Calculated properties

Compound	Symmetry	Case	Method	Remark	Result	measured
hexagonal Na6ZnO4	P6_3mc, No. 186	-	DFT (r2SCAN)	-	computed bandgap 2.21 eV	-
orthorhombic CaLu2O4	Cmcm, No. 63	-	DFT (r2SCAN)	-	density of states effective mass for electrons 0.80 mₑ; effective DOS N_c (T = 300 K) 1.8e+19 cm^-3; splitting between the lowest and second-lowest conduction bands 0.25 eV; hole effective mass m_h* 1.8 mₑ; hole DOS mass m_dh 3.6 mₑ; effective density of states in the valence band at room temperature 1.7e+20 cm^-3	-
rhombohedral Mg2CrV3O8	R-3, No. 148	at a temperature of 300 K	r2SCAN+U	-	cubic anharmonic force as a percentage of the harmonic force at classical thermal displacements 15; four-phonon scattering as a percentage of all scattering of heat-carrying phonons 2; off-diagonal contribution to lattice thermal conductivity in percent 1	-
SbOBr	P4/nmm	+4.5% biaxial strain in the (001) plane	HSE06+D3	-	computed bandgap 2.01 eV	-
monoclinic Y3Co2Sn3	C2/m, No. 12	under biaxial strain of -2.25% in the (001) plane	DFT (r2SCAN)	-	cell volume per atom 21.6 A^3/atom	-
orthorhombic ZrTi2Ni	Cmcm, No. 63	(041) facet, treated as non-magnetic	DFT (r2SCAN)	-	WF 3.56 eV	-
monoclinic Ba(N3)2	P2_1/m, No. 11	holes in the valence band	HSE06+SOC	-	Seebeck coefficient (1e+18 cm⁻³ doping, 300 K) 676 μV K⁻¹; Seebeck coefficient (1e+19 cm⁻³ doping, 300 K) 478 μV K⁻¹; Seebeck coefficient (1e+20 cm⁻³ doping, 300 K) 282 μV K⁻¹; Seebeck coefficient (1e+21 cm⁻³ doping, 300 K) 116 μV K⁻¹	-
monoclinic Pb3Fe2(PO4)4	P2_1/c, No. 14	-	r2SCAN+U shifted to the HSE06 gap	-	principal index of refraction at λ = 589 nm with vibration direction 15° from c 1.92; index of refraction for b-polarized light (589 nm) 1.94; n (λ = 589 nm, E at 42° to a) 1.94	-
monoclinic C8H7KO2S	P2_1/c, No. 14	hydrogen monovacancy (V_H), on the 4e position, fractional coordinates 0.34, 0.21, 0.29	r2SCAN+rVV10 with HSE06 band edges	-	number of singly occupied orbitals in the +1 charge state 0.00; number of singly occupied orbitals in the 0 charge state 1; number of singly occupied orbitals in the -1 charge state 0.00	-
orthorhombic SrYMg4Pt2	Amm2, No. 38	-1% uniaxial deformation along [100]	DFT (r2SCAN)	-	computed bandgap 0.00 eV	-
tetragonal ordered Pt2Ge0.5Si0.5	P4/mmm, No. 123	-	RPA@r2SCAN	-	formation energy -0.52 eV per atom	-
SrAuGa2Al	Imm2	-	DFT (r2SCAN)	-	resistivity–mean free path product along the worst axis 17.1 ×10⁻¹⁶ Ω m²	-
trigonal NaLiNb2S4	P-3m1, No. 164	-	optB88-vdW	-	lowest optical phonon frequency at Γ (imaginary shown as negative) 59.78 cm⁻¹	-
orthorhombic Ti6Co5Pd	Immm, No. 71	-	DFT (r2SCAN)	-	mean Ti Bader volume 10.0 Å^3; mean Co Bader volume 16.9 Å^3; mean Pd Bader volume 20.8 Å^3	-
hexagonal Ta4AlC3	P6_3/mmc, No. 194	(10-11) facet, outermost layer C (out of TaC), subsurface C, C, Ta, Ta (out of TaC) and Ta	DFT (r2SCAN)	-	WF 5.07 eV	-
ErAgSi	P-62m	-	r2SCAN+SOC	The undoped crystal's own electrons and holes change the coefficient by 10 μV/K or more up to 10²¹ per cm³ at 300 K, up to 10²¹ at 600 K and up to 10²¹ at 900 K, and the second set's often at heavier doping and lower temperature too. Those values, of which some even have their sign reversed, hang on the overlap, and on giving electrons and holes the same relaxation time. r2SCAN can close a real gap. In the DFT code and without spin-orbit coupling, HSE06 gives these bands no gap	intrinsic Seebeck coefficient along the a axis at room temperature -6 μV K⁻¹; intrinsic Seebeck coefficient along the a axis at 600 K 1 μV K⁻¹; intrinsic Seebeck coefficient along the a axis at 900 K 13 μV K⁻¹; undoped c-axis Seebeck coefficient at room temperature -22 μV K⁻¹; undoped c-axis Seebeck coefficient at 600 K -25 μV K⁻¹; undoped c-axis Seebeck coefficient at 900 K -20 μV K⁻¹	-
monoclinic Tl3MoBr7	Cm, No. 8	-	r2SCAN+U+rVV10 shifted to the HSE06 gap	-	computed E_onset − E_g 0.04 eV; direct absorption onset at α = 10 μm⁻¹ 0.65 eV; α at 589 nm (direct transitions only) 7.6 per μm; limiting efficiency of a 0.5-micrometre-thick solar cell based on the direct absorption spectrum 2.8 %	-
rhombohedral RbGdS2	R-3m, No. 166	-	hybrid DFT (HSE06)	-	computed minimum direct band gap 3.32 eV	RbGdS2 (R-3m): band gap 3.86 eV (doped, band edge in photoluminescence excitation)
Co2Sb2O5	P-1	-	r2SCAN+U+rVV10	-	theoretical density 5.31 g/cm³; formation energy with respect to competing phases 26 meV atom⁻¹	-
monoclinic BaAg2GeSe2S2	C2, No. 5	-	r2SCAN+rVV10	-	mean Ag Bader volume 22.5 Å^3; mean Ba Bader volume 26.5 Å^3; mean Ge Bader volume 13.7 Å^3; mean Se Bader volume 29.8 Å^3; mean S Bader volume 26.6 Å^3	-
2H-WTe2	-	temperature: 300	Boltzmann equation in r2SCAN+rVV10	relaxed again to a c axis 7% shorter than its try's	directionally averaged lattice thermal conductivity κ_L at room temperature from the r2SCAN phonon BTE 18.25 W m-1 K-1; minimum over directions of the lattice thermal conductivity κ_l at room temperature from r2SCAN Boltzmann transport 2.34 W m-1 K-1; κ_L,max/κ_L,min at room temperature (r2SCAN, BTE) 11.18; mean relative phonon linewidth at room temperature (BTE, r2SCAN) 0.30 %; ratio of coherence conductivity κ_c to total lattice thermal conductivity κ_L at room temperature (BTE with the r2SCAN functional) 0.00 %	-
NiPtAuZn	P4/mmm	2 + 2 superlattice	r2SCAN+SOC	-	density of states within about 0.4 eV of the Fermi energy 0.625 states/eV per atom; max. atomic spin moment m_s 0.792 μ_B; magnitude of the largest atomic orbital magnetic moment 0.041 μ_B	-
trigonal Ge3N4	P31c, No. 159	nitrogen-on-germanium antisite (N_Ge), Wyckoff 6c, x = 0.08, y = 0.51, z = 0	r2SCAN with HSE06 band edges	further charges may be stable	donor level (1+/0) above E_v 0.81 eV; donor level (1+/0) below E_c 2.99 eV; acceptor level (0/1-) above E_v 2.47 eV; acceptor level (0/1-) below E_c 1.33 eV	-
monoclinic Gd4Al4O11	Pm, No. 6	-	DFT (r2SCAN)	-	m_h at 10° to the (100) plane normal 0.52 mₑ; hole effective mass at 10° from the c axis 0.79 mₑ; effective hole mass parallel to b 4.6 mₑ	-